- Ca12Zn6Ga [Im-3]: r²SCAN electrons per atom (filled shells, Zn 3d) 10, band centre from the Fermi level (filled shells, Zn 3d) -7.32 eV, electrons per atom (filled shells, Ga 4s) 1.7, band centre from the Fermi level (filled shells, Ga 4s) -5.28 eV, electrons per atom (filled shells, Ga 4p) 3.9, band centre from the Fermi level (filled shells, Ga 4p) -0.87 eV
- HfNb2C3 [P-3m1]: r²SCAN width of the hyperbolic range of photon energy 0.00 eV, chroma C* 8, lightness L* 64, redness a* 8, yellowness b* 0.0, least plasma energy over polarisations 4.82 eV
- SmAuSn [P63mc]: r²SCAN rms displacement at 298 K (Sm, c) 0.082 Å, rms displacement at 298 K (Sm, perpendicular to c) 0.085 Å, rms displacement at 298 K (Au, c) 0.120 Å, rms displacement at 298 K (Au, perpendicular to c) 0.090 Å, rms displacement at 298 K (Sn, c) 0.086 Å, rms displacement at 298 K (Sn, perpendicular to c) 0.080 Å
- SbTeBr [P3m1]: r2SCAN+rVV10 distance to the next valence band 1.15 eV
- MgMn4Ta4Nb4O24 [P2]: r2SCAN+U electron mass (at 4° from [10−1]) 11 m_e, electron mass (at 23° from the normal to the bc plane) 19 m_e, electron mass (along b) 33 m_e
- Bi2MgAlO6 [P21/c]: r²SCAN mean Bader charge (Bi) 2.04 e, mean Bader charge (Mg) 1.76 e, mean Bader charge (Al) 2.59 e, mean Bader charge (O) -1.40 e
- VTi4S6Se4 [P3m1]: HSE theoretical band gap 0.00 eV
- tsumoite (bismuth monotelluride): r2SCAN+rVV10 (remark: without LO-TO splitting) highest zone-center phonon 142 cm-1 [observed: BiTe (P-3m1): highest zone-centre phonon 128 cm⁻¹ (film, Raman at room temperature)]
- HgZn2O3 [Fdd2]: r²SCAN shear modulus 24.3 GPa, Young's modulus 68.6 GPa, Poisson ratio 0.41, density 7.81 g/cm³, hydrostatic bulk modulus 126 GPa, universal anisotropy index 1.6
- TaMnFe [Imma]: r²SCAN states at Fermi level with spin-orbit coupling 0.55 per eV per atom, cohesive energy with spin-orbit coupling 5.21 eV/atom
- Ca4PtZn [C2/c]: r²SCAN (remark: elastically unstable) elastic constant (C46) 3.8 GPa
- Be4SO7 [F-43m]: GGA-PBEsol (remark: doubtful) mean electronic relative permittivity 3.459, mean lattice thermal conductivity at 300 K 44.13 W/(m K), mean lattice thermal conductivity at 300 K with a single isotope of each element 44.28 W/(m K), long-wavelength refractive index (mean over directions) 1.860
- C20H10F8O4 [P-1]: r2SCAN+rVV10 energy above hull 333 meV/atom, cohesive energy 5.21 eV/atom, density 1.82 g/cm³
- magnesium fluorotitanate [Fm-3m]: r²SCAN (remark: doubtful) electron effective mass 6.32 m_e
- Y4GaGe3 [Pmm2]: r²SCAN superconducting temperature at other mu star (0.10) 0.11 K, superconducting temperature at other mu star (0.16) 0.00 K
- Na9Cu7O8 [Amm2], temperature: 300: r2SCAN+U lattice thermal conductivity in its best direction at 300 K by the Boltzmann equation in r2SCAN+U 2.98 W/(m K), mean lattice thermal conductivity with one isotope of each element at 300 K by the Boltzmann equation in r2SCAN+U 2.28 W/(m K), share of the heat-carrying phonons' scattering that is by four-phonon collisions at 300 K by the Boltzmann equation in r2SCAN+U 13.6 %, free path beyond which half of the heat is carried at 300 K by the Boltzmann equation in r2SCAN+U 22.1 nm, lattice thermal conductivity along a at 300 K by the Boltzmann equation in r2SCAN+U 2.98 W/(m K), lattice thermal conductivity along b at 300 K by the Boltzmann equation in r2SCAN+U 1.64 W/(m K)
- NaCoRuCl6 [C2]: r2SCAN+U Curie Weiss temperature -1.7 K
- Pu2HCl3 [C2/m]: r²SCAN nearest neighbours (Pu–H) 2.39 Å, nearest neighbours (Pu–Cl) 2.80 Å
- BeGeB2P4 [I-4]: r²SCAN formation energy -0.33 eV/atom
- film of ScSi on c-BN(001): r2SCAN with HSE06 band edges (remark: this method failed its lab check) electron barrier 3.57 eV, hole barrier 2.21 eV
- SbGa2Al3As6 [P3m1]: PET-OMat-S (machine-learned potential) volume 25.3 Å³/atom
- cobalt dititanate [C2/c]: HSE theoretical least direct gap 3.27 eV
- Al7N3Sb4 [R3], using the Ga7N3Sb4 cell parameters: GGA-PBEsol theoretical smallest direct gap 0.913 eV
- Ba5Se4S [Immm]: r2SCAN+rVV10 percent change of axes for 1 percent of volume (a) 0.33, percent change of axes for 1 percent of volume (b) 0.34, percent change of axes for 1 percent of volume (c) 0.33